compound  space group  method  result  measured
MgTi(BO₃)₂  R3̄, #148  r2SCAN meta-GGA  modulus of elasticity in shear 95 GPa; modulus of elasticity in tension 238 GPa  -
C₁₅H₁₅Hf  P6₃/m, #176  r²SCAN+rVV10  modulus of elasticity in shear 9.4 GPa; modulus of elasticity in tension 23.3 GPa; Poisson ratio 0.24; density 2.31 g/cm³; modulus of hydrostatic compression 15.0 GPa; Ranganathan–Ostoja-Starzewski anisotropy index 0.42  -
C₆H₈Cl₂CuN₄  P1̄, #2  r²SCAN+rVV10  modulus of elasticity in shear 7.8 GPa; modulus of elasticity in tension 20.4 GPa; Poisson ratio 0.31; density 2.07 g/cm³; modulus of hydrostatic compression 17.5 GPa; Ranganathan–Ostoja-Starzewski anisotropy index 2.0  -
Sc₅Sb₄Se  Immm, #71  r2SCAN meta-GGA  modulus of elasticity in shear 45 GPa; modulus of elasticity in tension 111 GPa  -
Sr6FeIr2O12  C2/m  r²SCAN+U  modulus of elasticity in shear 72.3 GPa; modulus of elasticity in tension 185 GPa; Poisson ratio 0.28; density 6.64 g/cm³; modulus of hydrostatic compression 139 GPa; Ranganathan–Ostoja-Starzewski anisotropy index 0.18  -
YZn₃Si  I4mm, #107  r2SCAN meta-GGA  modulus of elasticity in shear 65.9 GPa; modulus of elasticity in tension 160 GPa; Poisson ratio 0.22; density 6.06 g/cm³; modulus of hydrostatic compression 94.0 GPa; Ranganathan–Ostoja-Starzewski anisotropy index 0.07  -
Ni₆AgAl  P4/mmm, #123  r2SCAN meta-GGA  modulus of elasticity in shear 77.1 GPa; modulus of elasticity in tension 203 GPa; Poisson ratio 0.32; density 8.74 g/cm³; modulus of hydrostatic compression 188 GPa; Ranganathan–Ostoja-Starzewski anisotropy index 1.3  -
Cd8Zn3PtTe12  P1  r²SCAN+rVV10  modulus of elasticity in shear 15 GPa; modulus of elasticity in tension 40 GPa  -
La₄Ni₃Pb₄  R3, #146  r2SCAN meta-GGA  modulus of elasticity in shear 17.8 GPa; modulus of elasticity in tension 47.9 GPa; Poisson ratio 0.35; density 8.89 g/cm³; modulus of hydrostatic compression 53.0 GPa; Ranganathan–Ostoja-Starzewski anisotropy index 0.68  -
BaSn4Sb2  R-3m  r²SCAN+rVV10  modulus of elasticity in shear 8.8 GPa; modulus of elasticity in tension 24.1 GPa; Poisson ratio 0.37; density 6.30 g/cm³  -
SrCa₂Si₃O₉  P1̄, #2  r2SCAN meta-GGA  modulus of elasticity in shear 48.1 GPa; modulus of elasticity in tension 121 GPa; Poisson ratio 0.26; density 3.43 g/cm³; modulus of hydrostatic compression 82.8 GPa; Ranganathan–Ostoja-Starzewski anisotropy index 0.50  -
CrCo2Rh  I-4m2  r2SCAN meta-GGA  modulus of elasticity in shear 105 GPa; modulus of elasticity in tension 261 GPa; Poisson ratio 0.25; density 9.25 g/cm³; modulus of hydrostatic compression 175 GPa; Ranganathan–Ostoja-Starzewski anisotropy index 0.95  -
IrCd₇Zn₈Sn₁₆Sb₃₂  P4̄, #81  r²SCAN+rVV10  modulus of elasticity in shear 18 GPa; modulus of elasticity in tension 48 GPa  -
Ta₅Nb₂W₅  C2/m, #12  r2SCAN meta-GGA  modulus of elasticity in shear 67.9 GPa; modulus of elasticity in tension 186 GPa; Poisson ratio 0.37; density 16.4 g/cm³; modulus of hydrostatic compression 242 GPa; Ranganathan–Ostoja-Starzewski anisotropy index 0.18  -
Mn₂(PO₄)(P₂O₇)  P1̄, #2  r²SCAN+U  modulus of elasticity in shear 48.3 GPa; modulus of elasticity in tension 121 GPa; Poisson ratio 0.25; density 3.29 g/cm³; modulus of hydrostatic compression 77.4 GPa; Ranganathan–Ostoja-Starzewski anisotropy index 0.69  -
Ho2NiAs2  P63/mmc  r2SCAN meta-GGA  modulus of elasticity in shear 55.6 GPa; modulus of elasticity in tension 142 GPa; Poisson ratio 0.28; density 8.87 g/cm³; modulus of hydrostatic compression 104 GPa; Ranganathan–Ostoja-Starzewski anisotropy index 0.17  -
CaCoNiP₂  I4̄m2, #119  r2SCAN meta-GGA  modulus of elasticity in shear 96.2 GPa; modulus of elasticity in tension 228 GPa; Poisson ratio 0.19; density 5.19 g/cm³; modulus of hydrostatic compression 121 GPa; Ranganathan–Ostoja-Starzewski anisotropy index 0.12  -
TiTaC₂  R3̄m, #166  r2SCAN meta-GGA  modulus of elasticity in shear 223 GPa; modulus of elasticity in tension 536 GPa  -
Hf4SnC2Sb  P-6m2  r2SCAN meta-GGA  modulus of elasticity in shear 73.5 GPa; modulus of elasticity in tension 189 GPa; Poisson ratio 0.29; density 11.7 g/cm³; modulus of hydrostatic compression 149 GPa; Ranganathan–Ostoja-Starzewski anisotropy index 0.56  -
ScMg2Au3  P4/mmm  r2SCAN meta-GGA  modulus of elasticity in shear 37.0 GPa; modulus of elasticity in tension 98.3 GPa; Poisson ratio 0.33; density 10.4 g/cm³; modulus of hydrostatic compression 94.6 GPa; Ranganathan–Ostoja-Starzewski anisotropy index 1.2  -
MgVAsO₆  P3̄1c, #163  r2SCAN meta-GGA  modulus of elasticity in shear 72.9 GPa; modulus of elasticity in tension 187 GPa; Poisson ratio 0.28; density 4.49 g/cm³; modulus of hydrostatic compression 135 GPa; Ranganathan–Ostoja-Starzewski anisotropy index 0.58  -
Hf₂ON₂  P1, #1  r2SCAN meta-GGA  modulus of elasticity in shear 109 GPa; modulus of elasticity in tension 281 GPa; Poisson ratio 0.29; density 10.5 g/cm³; modulus of hydrostatic compression 225 GPa; Ranganathan–Ostoja-Starzewski anisotropy index 0.03  -
K₃Tl₃PtO₈  R3̄m, #166  r2SCAN meta-GGA  modulus of elasticity in shear 35.8 GPa; modulus of elasticity in tension 93.3 GPa; Poisson ratio 0.30; density 7.21 g/cm³; modulus of hydrostatic compression 76.8 GPa; Ranganathan–Ostoja-Starzewski anisotropy index 0.38  -
ZrSnSe₃S  Pmn2₁, #31  r²SCAN+rVV10  modulus of elasticity in shear 17.0 GPa; modulus of elasticity in tension 43.0 GPa; Poisson ratio 0.26; density 5.15 g/cm³; modulus of hydrostatic compression 24.5 GPa; Ranganathan–Ostoja-Starzewski anisotropy index 3.5  -
SrPd₂Cu₃  P6/mmm, #191  r2SCAN meta-GGA  modulus of elasticity in shear 45.6 GPa; modulus of elasticity in tension 120 GPa; Poisson ratio 0.31; density 8.11 g/cm³; modulus of hydrostatic compression 104 GPa; Ranganathan–Ostoja-Starzewski anisotropy index 0.16  -
CuInTe2  Pmn21  r²SCAN+rVV10  modulus of elasticity in shear 20.1 GPa; modulus of elasticity in tension 53.2 GPa; Poisson ratio 0.32; density 6.02 g/cm³; modulus of hydrostatic compression 49.9 GPa; Ranganathan–Ostoja-Starzewski anisotropy index 0.85  CuInTe2 (chalcopyrite, I-42d): Young's modulus 64 GPa (ultrasound), density 6.1 g/cm³, bulk modulus 36 GPa; CuInTe2 (I-42d): Poisson's ratio 0.313
Ti₇Al₆  R3̄m, #166  r2SCAN meta-GGA  modulus of elasticity in shear 81.4 GPa; modulus of elasticity in tension 197 GPa; Poisson ratio 0.21; density 3.86 g/cm³; modulus of hydrostatic compression 114 GPa; Ranganathan–Ostoja-Starzewski anisotropy index 0.08  -
Rb2KZrSeClF4  Imm2  r2SCAN meta-GGA  modulus of elasticity in shear 6 GPa; modulus of elasticity in tension 16 GPa  -
Ti2ZnO  Cmcm  r2SCAN meta-GGA  modulus of elasticity in shear 86 GPa; modulus of elasticity in tension 218 GPa  -
C14 Laves phase TaFe₂  -  r2SCAN meta-GGA  modulus of elasticity in shear 103 GPa; modulus of elasticity in tension 264 GPa  Young's modulus 282 GPa (nanoindentation)
C7H7BrN2O  P-1  r²SCAN+rVV10  modulus of elasticity in shear 5.5 GPa; modulus of elasticity in tension 14.7 GPa; Poisson ratio 0.33; density 1.93 g/cm³; modulus of hydrostatic compression 13.7 GPa; Ranganathan–Ostoja-Starzewski anisotropy index 4.7  -
La₃TiP₅  P6₃/mcm, #193  r2SCAN meta-GGA  modulus of elasticity in shear 45.1 GPa; modulus of elasticity in tension 114 GPa; Poisson ratio 0.26; density 5.31 g/cm³; modulus of hydrostatic compression 79.2 GPa; Ranganathan–Ostoja-Starzewski anisotropy index 0.09  -